First-principles data

a-Si40N40O20, platinum-for-silicon substitution (Pt_Si), mean over sites / HSE06 hybrid DFT (remark: this method missed its lab check in oxides; a learned potential made the glass) / vertical defect level above E_v, charge state 0 to -1: 2.91 eV / unrelaxed charge transition level, energy below E_CBM, 0 → -1 in the 0 geometry: 1.78 eV / vertical defect level above E_v, charge state -1 to 0: 0.68 eV / unrelaxed charge transition level, energy below E_CBM, -1 → 0 in the -1 geometry: 4.01 eV / vertical defect level above E_v, charge state -1 to -2: 3.90 eV / unrelaxed charge transition level, energy below E_CBM, -1 → -2 in the -1 geometry: 0.79 eV
RhTi2Si2 (P4/mbm, #127) / r2SCAN meta-GGA / density of electronic states at ε_F: 0.52 per eV per atom
BaCu2As2 (I4/mmm) / r2SCAN meta-GGA / absolute value of the nuclear quadrupole coupling constant of copper: 3.39 MHz / highest NQR transition frequency for Cu: 1.69 MHz / arsenic electric field gradient (V_zz): 7.69 ×10²¹ V/m² / asymmetry parameter of the electric field gradient at As: 0.00 / absolute value of the nuclear quadrupole coupling constant of arsenic: 57.8 MHz / highest NQR transition frequency for As: 28.9 MHz
Sn4AgTe5 (I4/mmm, #139) / r2SCAN+rVV10 / cell volume per atom: 29.9 Å³/atom
HfSc3N4 (C2/m, #12) / r2SCAN, from the Fermi surface / direction-averaged plasma frequency: 4.78 eV
Li2PtO6H6 (P-3, #147) / HSE06 hybrid DFT / theoretical bandgap: 4.53 eV
MgO2 (Pa-3), Mg vacancy / r2SCAN with HSE06 band edges (remark: further charges may be stable) / (+/0) donor level above the valence band: 1.08 eV / (+/0) donor level below the conduction band: 5.28 eV / (0/−) acceptor level above the valence band: 1.80 eV / (0/−) acceptor level below the conduction band: 4.55 eV / (−/2−) double acceptor level above the valence band: 2.47 eV / (−/2−) double acceptor level below the conduction band: 3.89 eV
TaW6Mo5 (Immm) / r2SCAN meta-GGA / per-atom electron population of the occupied Ta(5d) states: 4.0 / DOS-weighted average of E − E_F over occupied Ta 5d states: -2.76 eV / per-atom electron population of the occupied W(5d) states: 4.8 / DOS-weighted average of E − E_F over occupied W 5d states: -2.95 eV / per-atom electron population of the occupied Mo(4d) states: 5.2 / DOS-weighted average of E − E_F over occupied Mo 4d states: -3.00 eV
MoMnO4 (Pnma, #62) / HSE06 hybrid DFT / cell volume per atom: 14.6 Å³/atom; vs experiment: MoMnO4 (C2/m): volume 14.23 Å³/atom (diffraction)
TmRbS2 (R-3m, #166), at 600 K / r2SCAN+rVV10 / third- to second-order force ratio F_3/F_2 in percent at classical thermal displacements: 28 / percent of heat-carrying phonon scattering due to four-phonon processes: 19 / Wigner coherence term as a percentage of total κ_L: 5
ZnPtVLi (F-43m, #216) / PBEsol+DMFT / largest long-lived d-shell local moment in the paramagnetic state: 0.220 Bohr magnetons / maximum short-time (τ = 0) d-shell moment: 2.105 Bohr magnetons / m*/m_band: 1.310
simmonsite AlLiNa2F6, electrons in the conduction band / r2SCAN + SOC / maximum S²σ/τ at 300 K: 3.2 ×10¹⁰ W/(m K² s) / maximum S²σ/τ at 600 K: 9.0 ×10¹⁰ W/(m K² s) / maximum S²σ/τ at 900 K: 16 ×10¹⁰ W/(m K² s)